Calculated properties

RbPO3 [P21/c]
functional: an optimally tuned hybrid with spin-orbit coupling
calculated energy band gap: 9.46 eV

K₂CaCl₄ [C2/m, No. 12]
functional: DFT-r2SCAN
E_f: -2.46 eV atom⁻¹

Al₁₁O₁₅N [P1, No. 1], conduction-band electrons
functional: HSE06 + spin-orbit coupling
S (600 K, doping 1e+18 cm⁻³): -462 uV/K
S (600 K, doping 1e+19 cm⁻³): -267 uV/K
S (600 K, doping 1e+20 cm⁻³): -102 uV/K

Fe2WO6 [Pbcn]
functional: r2SCAN+U
G: 85.1 GPa
Young's modulus of elasticity: 224 GPa
ν: 0.32
mass density: 6.82 g/cm3
bulk modulus: 206 GPa
universal anisotropic index: 0.23

FrLiSnF₆ [P312, No. 149]
functional: DFT-r2SCAN
average partial charge on francium by Bader partitioning: 0.97 e
average partial charge on lithium by Bader partitioning: 0.92 e
average partial charge on tin by Bader partitioning: 2.82 e
average partial charge on fluorine by Bader partitioning: -0.79 e

Ca₉Sb₃N₂ [P-3m1, No. 164]
functional: r2SCAN+rVV10
principal component of the electric field gradient at the nitrogen site: 0.04 ×10²¹ V/m²
N-site field-gradient asymmetry parameter: 0.00
magnitude of CQ(N): 0.020 MHz
highest-frequency N NQR line: 0.015 MHz

ZnGa2STe2Se [P1]
functional: DFT-r2SCAN
remark: without LO-TO splitting
top zone-centre optical mode: 318 cm^-1

BaGa3 [P63/mmc]
functional: DFT-r2SCAN
G: 14.0 GPa
Young's modulus of elasticity: 37.5 GPa
ν: 0.34
mass density: 5.52 g/cm3
bulk modulus: 38.0 GPa
universal anisotropic index: 1.0

amorphous Ge23In6Se71
functional: r2SCAN+rVV10
remark: a learned potential made the glass; this method failed its lab check; its conductivities tend to be low
vibrational thermal conductivity at 100 K in the Allen–Feldman model: 0.125 W/(m·K)
vibrational thermal conductivity at 150 K in the Allen–Feldman model: 0.133 W/(m·K)
vibrational thermal conductivity at 200 K in the Allen–Feldman model: 0.137 W/(m·K)
vibrational thermal conductivity at 250 K in the Allen–Feldman model: 0.139 W/(m·K)
vibrational thermal conductivity at 400 K in the Allen–Feldman model: 0.141 W/(m·K)
vibrational thermal conductivity at 500 K in the Allen–Feldman model: 0.142 W/(m·K)

Ba₄CaTiNb₂O₁₂ [R3m, No. 160]
functional: DFT-HSE06
calculated energy band gap: 4.14 eV

AgTeO₂(NO₃) [Pbcn, No. 60], (1 2 0) face, top layer a half layer of Ag₂O₄, then O, O, Te, O, N, N, O, Te, O, O, Ag₂O₄ and O
functional: DFT-r2SCAN
energy separation of unfilled surface states below the conduction-band bottom: 0.14 eV
isotropic surface stress f (tensile positive): 0.6 N/m

Sr2Pd4As3Bi [P-4m2]
functional: DFT-HSE06
remark: doubtful: it includes the strain energy of another functional's geometry
E_f: -0.83 eV atom⁻¹

LiPb₂US₅ [Cmc2₁, No. 36]
functional: r2SCAN+rVV10
effective mass of electrons: 10.00 m_0

Heusler YAu₂In [Fm-3m, No. 225]
functional: DFT-r2SCAN
ΔSC: 0.27 meV
relative spread of the superconducting gap: 42 %
London penetration depth λL: 40 nm
coherence length ξ: 410 nm
electronic specific heat coefficient γ including electron-phonon enhancement: 6.3 mJ/(K² mol of formula units)
spin-summed Fermi-level DOS: 0.39 per eV per atom

Ti₃Ag [Pm-3n, No. 223]
functional: DFT-r2SCAN
electronic DOS at the Fermi energy: 1.05 per eV per atom

KAsF₆ (potassium hexafluoroarsenate) [R-3, No. 148], uniaxial strain ε = -1.5% along [0001]
functional: DFT-r2SCAN
lowest ω_opt(Γ) (< 0 if imaginary): 61.86 cm^-1
average high-frequency dielectric constant: 1.975
long-wavelength refractive index n∞ averaged over polarisation directions: 1.405
birefringence (ne − no): 0.013

C2H3MnN9O [P21/c]
functional: r2SCAN+rVV10 and HSE06
highest polar LO phonon frequency: 3370 cm^-1

CH₇N₇O₄ [Pc, No. 7], biaxially strained by +2.4% in the (001) plane
functional: PET-OMAD-S+D3(BJ) (machine-learned potential)
mean atomic volume: 9.1 Å3/atom
expt.: unstrained CH7N7O4 (Pc): volume 9.59 Å³/atom (293 K, diffraction)

epsilon-molybdenum trioxide, substitutional F on the O site (F_O), 2e Wyckoff site, (x, y, z) = (0.6, 0.25, 0.18)
functional: DD-RSH-CAM
ZPL (h⁺ capture at q = 0): 2.85 eV
structural relaxation energy after a defect of charge 0 captures a hole: 0.76 eV
average phonon energy for hole capture in charge state 0: 93 meV
lower limit on the Huang–Rhys factor for hole capture by a center of charge 0: 8.2
classical hole capture barrier (q = 0): 1.43 eV
peak photon energy emitted if hole capture by the 0 charge state is radiative: 2.09 eV

D019 Fe₃Ga [P6₃/mmc, No. 194]
functional: DFT-PBEsol
intrinsic resistivity at 300 K: 38.0 μΩ-cm

Ta₂MoCr [P4/mmm, No. 123]
functional: DFT-r2SCAN
Ta–Cr nearest-neighbor distance: 2.71 angstrom
Ta–Mo nearest-neighbor distance: 2.76 angstrom

AlGaN₂(10-10)–Y₂In interface
functional: DFT-r2SCAN
energy per unit interface area: -0.50 J/m2

Mg4PtAu [R-3m]
functional: DFT-r2SCAN
R at λ = 450 nm: 77 %
R at λ = 550 nm: 73 %
R at λ = 633 nm: 77 %
R at λ = 650 nm: 77 %

Sc₂CoPtC [P4/mmm, No. 123]
functional: DFT-r2SCAN
magnetization: 0.20 T
spin polarization of the density of states at the Fermi level: -4 %

MgMnZrS4 [Imma]
functional: r2SCAN+U and PBEsol+U
highest polar LO phonon frequency: 390 cm^-1

C16H12N6Pd [P21/c]
functional: DFT-HSE06
calculated smallest valence-to-conduction band separation at the same k-point: 3.31 eV
calculated fundamental gap including spin–orbit effects: 3.28 eV

TbFe2Ge2 [I4/mmm]
functional: DFT-r2SCAN
mean atomic spin moment of iron including its induced spin density: 2.64 μB

AlNbMo4 [P-3m1]
functional: DFT-HSE06
lowest ω_opt(Γ) (< 0 if imaginary): 157.6 cm^-1

LaPd6Au5 [Immm]
functional: DFT-r2SCAN
absorptive part of the interband relative permittivity at 0.5 eV: 81
absorptive part of the interband relative permittivity at 0.75 eV: 39
absorptive part of the interband relative permittivity at 1 eV: 26
absorptive part of the interband relative permittivity at 1.25 eV: 23
absorptive part of the interband relative permittivity at 1.5 eV: 24
absorptive part of the interband relative permittivity at 2 eV: 19

Al(100) [Fm-3m] grown on BiOF(001) [P4/nmm]
functional: r2SCAN+rVV10
smallest cross-interface atomic separation: 1.83 angstrom
interface dipole: 0.923 eV

(11-20)-oriented Ag₆Au₇ surface [R-3m, No. 166]
functional: DFT-r2SCAN
work function Φ: 4.75 eV

BaSr2GaO4F [I4/mcm], electrons
functional: HSE06 + spin-orbit coupling
S (900 K, doping 1e+18 cm⁻³): -516 uV/K
S (900 K, doping 1e+19 cm⁻³): -320 uV/K
S (900 K, doping 1e+20 cm⁻³): -142 uV/K